| Crystal | Space group | System | Method | Remark | Result | experiment |
|---|---|---|---|---|---|---|
| Pb₃Sb₂Te₂S₄ | R-3m, rhombohedral | - | r²SCAN+rVV10 | - | ⟨V_Bader⟩(Pb) 24.2 Å^3; ⟨V_Bader⟩(Sb) 23.8 Å^3; ⟨V_Bader⟩(Te) 39.2 Å^3; ⟨V_Bader⟩(S) 27.1 Å^3 | - |
| P4/nmm TaMoN(001) on P-4m2 CdZnTe2(001) [zincblende (100)] | - | - | r²SCAN+rVV10 | - | minimum interfacial distance 2.02 Å; interface dipole Δ -0.77 eV | - |
| Sr₂Au₂Bi | Cmmm, orthorhombic | (110) surface, terminated by Sr over Au | r²SCAN+rVV10 | - | γ_surf 1.0 J/m² | - |
| Nb₂Co₃Si Laves phase | - | - | r2SCAN meta-GGA | - | volume dependence of the magnetic moment, ∂ln m/∂ln V 30.7; modulus of hydrostatic compression 211 GPa | - |
| ScPt₉Sn₂ | P4/mmm, tetragonal | - | HSE06 hybrid DFT | - | electronic density of states near the Fermi level (within about 0.4 eV) 0.391 states/eV per atom | - |
| F-43m ZnTe(110) on I-42d CuAlS2(110) | - | - | r²SCAN+rVV10 | - | work of separation W_sep 0.354 J/m²; minimum interfacial distance 2.39 Å; interface dipole Δ -0.571 eV | - |
| hexagonal BN | - | N-on-B antisite defect next to an interstitial H atom | HSE06 hybrid DFT | some electrons of N_B–H_i(-3) may be the host's own; N_B–H_i(-3) may not be converged | net spin moment at charge -3 0 μ_B | - |
| (NH₄)₂BeF₄ | Pnma, orthorhombic | - | r²SCAN+rVV10 | - | minimum nitrogen–hydrogen bond distance d_min 1.02 Å; minimum beryllium–fluorine bond distance d_min 1.54 Å | - |
| LiTl₂SbS₄ | I-4, tetragonal | - | r²SCAN+rVV10 | - | 6s-projected electron count per Tl site in the occupied bands 1.9; normalized first moment of the occupied Tl 6s projected density of states about the VBM -4.06 eV; 6p-projected electron count per Tl site in the occupied bands 0.9; 5s-projected electron count per Sb site in the occupied bands 1.3; normalized first moment of the occupied Sb 5s projected density of states about the VBM -10.72 eV; 5p-projected electron count per Sb site in the occupied bands 2.5 | - |
| ordered Cs₀.₅Rb₀.₅ScO₂ | P-6m2, hexagonal | - | MACE-MPA-0 (machine-learned potential) | - | G_VRH 52.46 GPa; Hill-averaged Young's modulus 133.0 GPa; elastic tensor component C11 207.9 GPa; elastic tensor component C12 67.99 GPa; elastic tensor component C13 36.49 GPa; elastic tensor component C33 169.8 GPa | - |
| V3Sb2 | C2/m | - | r2SCAN meta-GGA | metallic, and in good metals electrons carry most of the heat | B/G 1.03; speed of longitudinal sound waves 4.46 km s⁻¹; transverse acoustic velocity 2.90 km s⁻¹; average sound velocity 3.18 km s⁻¹; Debye characteristic temperature 357 K; minimum phonon thermal conductivity 0.81 W/m-K | V3Sb2 (Fe3Sn2-type, rhombohedral, R-3m): Debye temperature 237 K (powder, calorimetric, specific heat) |
| PbPdPt₂O₆ | Cmmm, orthorhombic | - | r2SCAN meta-GGA | - | frequency of the lowest Γ-point optical mode (negative values denote imaginary frequencies) 76.32 cm⁻¹ | - |
| NaIrS₂ | R-3m, rhombohedral | - | DFT (PBEsol) | - | E_form -0.7 eV atom⁻¹ | - |
| NbMo | Amm2, orthorhombic | - | r2SCAN meta-GGA | - | electronic density of states near the Fermi level (within about 0.2 eV) 0.644 states/eV per atom | - |
| AgGaTe₃ | C2/c, monoclinic | - | r²SCAN+rVV10 | - | hole effective mass at 9° from the a* axis 0.16 m_e; effective hole mass along a direction tilted 9° from the c axis 0.39 m_e; m*h,b 3.6 m_e | - |
| TaNi₂Pt₅ | Pbam, orthorhombic | - | r2SCAN meta-GGA | - | Ni NQCC (absolute value) 5.85 MHz; highest-frequency Ni NQR line 3.19 MHz | - |